{"compound": "MgPt2P", "space_group": "Pnma", "method": "r²SCAN", "plasma frequency [eV]": 2.83, "rms Fermi velocity [×10⁵ m/s]": 4.82, "resistivity times mean free path [×10⁻¹⁶ Ω m²]": 32.3, "lowest plasma frequency [eV]": 1.58, "highest plasma frequency [eV]": 3.77, "resistivity times mean free path along best axis [×10⁻¹⁶ Ω m²]": 19.1}
{"compound": "Bi2Te3-type In2Te3", "system": "Se dopant on a Te site (Se_Te) (6-fold site), sublattice concentration 1/21", "method": "rVV10", "substitution energy [eV]": -0.22}
{"compound": "junction between InAlP (In fraction 0.5) and AlGaAs (Al fraction 0.875), strained to GaAs (001)", "method": "HSE06 + spin-orbit coupling", "electron barrier from the first layer into the second [eV]": 0.049, "hole barrier from the first layer into the second [eV]": -0.283, "calculated first layer's gap [eV]": 2.199, "calculated second layer's gap [eV]": 1.965}
{"compound": "Cu2HgSiS4", "space_group": "I-42m, tetragonal", "method": "r²SCAN", "largest shear thickness coupling k2 [%]": 6.5, "largest clamped film e31f [C/m²]": 0.59, "largest harvesting figure [GPa]": 3.1}
{"compound": "SrAu4Sn", "space_group": "F-43m, cubic", "method": "HSE", "calculated band gap with spin-orbit coupling [eV]": 0.00}
{"compound": "B1 CaO", "system": "Na dopant on a Ca site (Na_Ca)", "method": "r2SCAN with HSE06 band edges", "remark": "further charges may be stable", "zero phonon line (electron capture at charge 0) [eV]": 4.50, "relaxation energy (electron capture at charge 0) [eV]": 0.85, "mean phonon energy (electron capture at charge 0) [meV]": 51, "lower bound on the Huang Rhys factor (electron capture at charge 0)": 16.7, "classical barrier to nonradiative capture (electron capture at charge 0) [eV]": 3.91, "emission peak if radiative (electron capture at charge 0) [eV]": 3.65}
{"compound": "Na3MoO4Cl", "space_group": "P4/nmm, tetragonal", "method": "PBE0", "calculated band gap [eV]": 6.84}
{"compound": "rutile VO2", "space_group": "P42/mnm, tetragonal", "system": "treated as non-magnetic", "method": "r²SCAN", "volume [Å³/atom]": 9.6, "expt.": "VO2 (P42/mnm): volume = 9.77 Å³/atom (diffraction)"}
{"compound": "HfZr4C5", "space_group": "C2/m, monoclinic", "method": "r²SCAN", "lattice constant a [Å]": 5.752, "lattice constant b [Å]": 3.322, "lattice constant c [Å]": 13.70}
{"compound": "AgSbO3", "space_group": "C2/m, monoclinic", "method": "r²SCAN", "energy above hull [meV/atom]": 10, "cohesive energy [eV/atom]": 3.93, "density [g/cm³]": 6.52, "formation energy with spin-orbit coupling [eV/atom]": -1.131}
{"compound": "SnSiO4", "space_group": "Cmmm", "method": "GGA-PBEsol", "lowest optical phonon at the zone centre (negative if imaginary) [cm⁻¹]": 135.7, "mean lattice thermal conductivity at 300 K [W/(m K)]": 28.30, "mean lattice thermal conductivity at 300 K with a single isotope of each element [W/(m K)]": 29.41}
{"compound": "Mg2STe", "space_group": "R3m, rhombohedral", "system": "+1.5% shear, axes [1-100] and [0001]", "method": "GGA-PBEsol", "lowest optical phonon at the zone centre (negative if imaginary) [cm⁻¹]": 25.71, "mean electronic relative permittivity": 5.072, "long-wavelength refractive index (mean over directions)": 2.252}
{"compound": "SiC (110) [F-43m]/Cu3TaTe4 (110)", "method": "r2SCAN+rVV10 with HSE06 band edges", "valence offset (film less substrate) [eV]": -1.01, "conduction offset (film less substrate) [eV]": -0.42}
{"compound": "Fm-3m Pt(110) on Fddd Sc2Te3(001)", "method": "r2SCAN+rVV10", "shortest distance across [Å]": 2.54, "interface dipole [eV]": 0.774}
{"compound": "MgPSe2S", "space_group": "C2/m, monoclinic", "system": "at 300 kelvin", "method": "r2SCAN+rVV10", "cubic forces at classical thermal displacements percent of harmonic": 16, "four phonon percent of heat carrying phonons scattering": 6, "tunnelling percent of conductivity": 2}
{"compound": "Y3Mg3AgGa2", "space_group": "P-62m, hexagonal", "method": "r²SCAN", "field gradient Vzz (Ag) [×10²¹ V/m²]": 2.08, "field gradient's asymmetry (Ag)": 0.00, "field gradient Vzz (Ga) [×10²¹ V/m²]": -4.21, "field gradient's asymmetry (Ga)": 0.00, "quadrupole coupling size (Ga) [MHz]": 17.4, "highest NQR line (Ga) [MHz]": 8.70}
{"compound": "Cs2KAl3F12", "space_group": "R-3m, rhombohedral", "method": "r²SCAN", "calculated least direct gap [eV]": 8.13}
{"compound": "Sr4Sn4O11", "space_group": "P1, triclinic", "method": "r2SCAN + spin-orbit coupling", "undoped Seebeck coefficient (900 K) [μV/K]": -10}
{"compound": "Y2PdSb2", "space_group": "P63mc, hexagonal", "method": "r2SCAN+rVV10", "calculated band gap with spin-orbit coupling [eV]": 0.00}
{"compound": "Bi6WO12", "space_group": "R-3", "system": "electrons", "method": "HSE06 + spin-orbit coupling", "Seebeck coefficient at 300 K (doping 1e+18 per cm³) [μV/K]": -477, "Seebeck coefficient at 300 K (doping 1e+19 per cm³) [μV/K]": -283, "Seebeck coefficient at 300 K (doping 1e+20 per cm³) [μV/K]": -121, "Seebeck coefficient at 300 K (doping 1e+21 per cm³) [μV/K]": -65}
{"compound": "Rh2IrAl3", "space_group": "P4/mmm, tetragonal", "method": "r²SCAN", "remark": "metallic, and in good metals electrons carry most of the heat", "electronic thermal conductivity by Wiedemann Franz at 300 K [W/(m K)]": 150, "bulk over shear modulus": 1.87, "longitudinal sound speed [km/s]": 6.25, "transverse sound speed [km/s]": 3.49, "mean sound speed [km/s]": 3.89, "Debye temperature [K]": 489, "minimum lattice thermal conductivity [W/(m K)]": 1.3}
{"compound": "KGe2Cl5", "space_group": "I4/mcm, tetragonal", "method": "HSE", "calculated band gap [eV]": 3.49}
{"compound": "CuPt2Se4", "space_group": "Fd-3m, cubic", "method": "r²SCAN", "states at Fermi level with spin-orbit coupling [per eV per atom]": 0.59}
{"compound": "TaSn2S2Se4", "space_group": "P3m1, trigonal", "system": "N dopant on a S site (N_S) (next to 3 Ta), sublattice concentration 1/8", "method": "HSEsol", "density of states within about 0.4 eV of the Fermi level [states/eV per atom]": 0.170}